Simulation summary

* Sn2SiO4 (No. 227): RPBE volume 15 Å³ per atom
* ThPrAsSe (No. 160): r2SCAN+rVV10 volume 27 Å³ per atom
* NaBeH3 (Pnma): r²SCAN volume 10 Å³ per atom
* Cd4Pt2Sr (No. 136): r²SCAN volume 22 Å³ per atom [experimental value: volume 21.71 Å³/atom (293 K, diffraction)]
* CuRhWTi (No. 99): r2SCAN+SOC volume 14 Å³ per atom
* BAlN2 (No. 115): PET-OMAD-S (machine-learned potential) volume 8 Å³ per atom
* PtVS4 (No. 12): PBE+D3(BJ) volume 17 Å³ per atom
* Zn2MgEr (No. 225): r²SCAN volume 19 Å³ per atom